- Ca3IrO6 (R-3, rhombohedral): DFT (r2SCAN) Pugh ratio (K/G) 2.43, longitudinal wave velocity 6.03 km/s, transverse sound velocity 3.11 km/s, mean sound velocity vm 3.48 km/s, Debye temperature 432 K, glass limit of κ_lat 1.2 W m⁻¹ K⁻¹
- La3Ir3Ga (Cmcm, orthorhombic): DFT (r2SCAN) (remark: metallic, and in good metals electrons carry most of the heat) Pugh ratio (K/G) 5.64, longitudinal wave velocity 3.40 km/s, transverse sound velocity 1.29 km/s, mean sound velocity vm 1.46 km/s, Debye temperature 154 K, glass limit of κ_lat 0.41 W m⁻¹ K⁻¹
- La2AgGa (P4/mmm, tetragonal): DFT (r2SCAN) (remark: metallic, and in good metals electrons carry most of the heat) Pugh ratio (K/G) 2.38, longitudinal wave velocity 3.50 km/s, transverse sound velocity 1.81 km/s, mean sound velocity vm 2.03 km/s, Debye temperature 201 K, glass limit of κ_lat 0.44 W m⁻¹ K⁻¹
- YMgAu4Zn2 (R-3m, rhombohedral): DFT (r2SCAN) (remark: metallic, and in good metals electrons carry most of the heat) Pugh ratio (K/G) 3.34, longitudinal wave velocity 3.41 km/s, transverse sound velocity 1.58 km/s, mean sound velocity vm 1.78 km/s, Debye temperature 201 K, glass limit of κ_lat 0.53 W m⁻¹ K⁻¹
- C11H16N2O6Zn (P1, triclinic): r2SCAN+rVV10 Pugh ratio (K/G) 2.73, longitudinal wave velocity 4.82 km/s, transverse sound velocity 2.39 km/s, mean sound velocity vm 2.68 km/s, Debye temperature 390 K, glass limit of κ_lat 1.3 W m⁻¹ K⁻¹
- YMg4Pt5 (P4/mmm, tetragonal): DFT (r2SCAN) (remark: metallic, and in good metals electrons carry most of the heat) Pugh ratio (K/G) 4.53, longitudinal wave velocity 3.78 km/s, transverse sound velocity 1.56 km/s, mean sound velocity vm 1.77 km/s, Debye temperature 206 K, glass limit of κ_lat 0.59 W m⁻¹ K⁻¹
- LaMgPd6 (P4/mmm, tetragonal): DFT (r2SCAN) (remark: metallic, and in good metals electrons carry most of the heat) Pugh ratio (K/G) 3.43, longitudinal wave velocity 4.23 km/s, transverse sound velocity 1.94 km/s, mean sound velocity vm 2.19 km/s, Debye temperature 253 K, glass limit of κ_lat 0.68 W m⁻¹ K⁻¹
- Y2CuAl (Fm-3m, cubic): DFT (r2SCAN) (remark: metallic, and in good metals electrons carry most of the heat) Pugh ratio (K/G) 1.96, longitudinal wave velocity 4.88 km/s, transverse sound velocity 2.69 km/s, mean sound velocity vm 3.00 km/s, Debye temperature 315 K, glass limit of κ_lat 0.71 W m⁻¹ K⁻¹
- La2PtCu3 (Fmmm, orthorhombic): DFT (r2SCAN) (remark: metallic, and in good metals electrons carry most of the heat) Pugh ratio (K/G) 6.03, longitudinal wave velocity 3.43 km/s, transverse sound velocity 1.27 km/s, mean sound velocity vm 1.44 km/s, Debye temperature 155 K, glass limit of κ_lat 0.44 W m⁻¹ K⁻¹
- V2O(BO3) (P21/c, monoclinic): r2SCAN+U (remark: metallic, and in good metals electrons carry most of the heat) Pugh ratio (K/G) 2.62, longitudinal wave velocity 7.76 km/s, transverse sound velocity 3.90 km/s, mean sound velocity vm 4.38 km/s, Debye temperature 610 K, glass limit of κ_lat 1.9 W m⁻¹ K⁻¹
- SmAsTe (Pnma): r2SCAN+rVV10 Pugh ratio (K/G) 1.51, longitudinal wave velocity 4.21 km/s, transverse sound velocity 2.50 km/s, mean sound velocity vm 2.77 km/s, Debye temperature 278 K, glass limit of κ_lat 0.58 W m⁻¹ K⁻¹
- HoCu4Al8 (I4/mmm): DFT (r2SCAN) (remark: metallic, and in good metals electrons carry most of the heat) Pugh ratio (K/G) 1.57, longitudinal wave velocity 6.24 km/s, transverse sound velocity 3.66 km/s, mean sound velocity vm 4.06 km/s, Debye temperature 491 K, glass limit of κ_lat 1.2 W m⁻¹ K⁻¹
- Ta3B2P (P63/mmc): DFT (r2SCAN) (remark: metallic, and in good metals electrons carry most of the heat) Pugh ratio (K/G) 1.48, longitudinal wave velocity 6.07 km/s, transverse sound velocity 3.62 km/s, mean sound velocity vm 4.01 km/s, Debye temperature 503 K, glass limit of κ_lat 1.3 W m⁻¹ K⁻¹
- PbPdP2O7 (Pnma, orthorhombic): DFT (r2SCAN) Pugh ratio (K/G) 1.81, longitudinal wave velocity 3.96 km/s, transverse sound velocity 2.23 km/s, mean sound velocity vm 2.49 km/s, Debye temperature 310 K, glass limit of κ_lat 0.82 W m⁻¹ K⁻¹
- h-zirconium ruthenium phosphide: DFT (r2SCAN) (remark: metallic, and in good metals electrons carry most of the heat) Pugh ratio (K/G) 2.35, longitudinal wave velocity 6.57 km/s, transverse sound velocity 3.43 km/s, mean sound velocity vm 3.84 km/s, Debye temperature 461 K, glass limit of κ_lat 1.2 W m⁻¹ K⁻¹ [measured: Debye temperature 345 K (calorimetric, low-temperature specific heat)]
- CaYCuAs2 (P63mc, hexagonal): DFT (r2SCAN) Pugh ratio (K/G) 1.50, longitudinal wave velocity 5.14 km/s, transverse sound velocity 3.05 km/s, mean sound velocity vm 3.38 km/s, Debye temperature 360 K, glass limit of κ_lat 0.80 W m⁻¹ K⁻¹
- Ti3Ru4Ga (Pmmm, orthorhombic): DFT (r2SCAN) (remark: metallic, and in good metals electrons carry most of the heat) Pugh ratio (K/G) 2.12, longitudinal wave velocity 6.44 km/s, transverse sound velocity 3.47 km/s, mean sound velocity vm 3.87 km/s, Debye temperature 476 K, glass limit of κ_lat 1.3 W m⁻¹ K⁻¹
- β-RbNdMo2O8: DFT (r2SCAN) Pugh ratio (K/G) 2.03, longitudinal wave velocity 3.42 km/s, transverse sound velocity 1.87 km/s, mean sound velocity vm 2.08 km/s, Debye temperature 241 K, glass limit of κ_lat 0.60 W m⁻¹ K⁻¹
- BaScBi (I4/mmm, tetragonal): r2SCAN+rVV10 (remark: metallic, and in good metals electrons carry most of the heat) Pugh ratio (K/G) 1.91, longitudinal wave velocity 3.19 km/s, transverse sound velocity 1.77 km/s, mean sound velocity vm 1.98 km/s, Debye temperature 181 K, glass limit of κ_lat 0.36 W m⁻¹ K⁻¹
- EuNi2P2 (I4/mmm): DFT (r2SCAN) (remark: metallic, and in good metals electrons carry most of the heat) Pugh ratio (K/G) 1.47, longitudinal wave velocity 5.41 km/s, transverse sound velocity 3.23 km/s, mean sound velocity vm 3.58 km/s, Debye temperature 436 K, glass limit of κ_lat 1.1 W m⁻¹ K⁻¹ [measured: Debye temperature 276 K (single crystal, calorimetric, T^3 term of the heat capacity below 10 K)]
- NiCu5Zn2 (P4/mmm, tetragonal): DFT (r2SCAN) (remark: metallic, and in good metals electrons carry most of the heat) Pugh ratio (K/G) 2.96, longitudinal wave velocity 5.03 km/s, transverse sound velocity 2.43 km/s, mean sound velocity vm 2.73 km/s, Debye temperature 358 K, glass limit of κ_lat 1.1 W m⁻¹ K⁻¹
- MnTi3V2(PO4)6 (R3): r2SCAN+U Pugh ratio (K/G) 2.11, longitudinal wave velocity 8.02 km/s, transverse sound velocity 4.32 km/s, mean sound velocity vm 4.82 km/s, Debye temperature 622 K, glass limit of κ_lat 1.7 W m⁻¹ K⁻¹
- C3H10CuO8 (P-1): r2SCAN+rVV10 Pugh ratio (K/G) 2.33, longitudinal wave velocity 4.57 km/s, transverse sound velocity 2.39 km/s, mean sound velocity vm 2.67 km/s, Debye temperature 394 K, glass limit of κ_lat 1.3 W m⁻¹ K⁻¹
- LiEuBi (Pnma, orthorhombic): r2SCAN+rVV10 Pugh ratio (K/G) 1.22, longitudinal wave velocity 3.12 km/s, transverse sound velocity 1.96 km/s, mean sound velocity vm 2.16 km/s, Debye temperature 214 K, glass limit of κ_lat 0.43 W m⁻¹ K⁻¹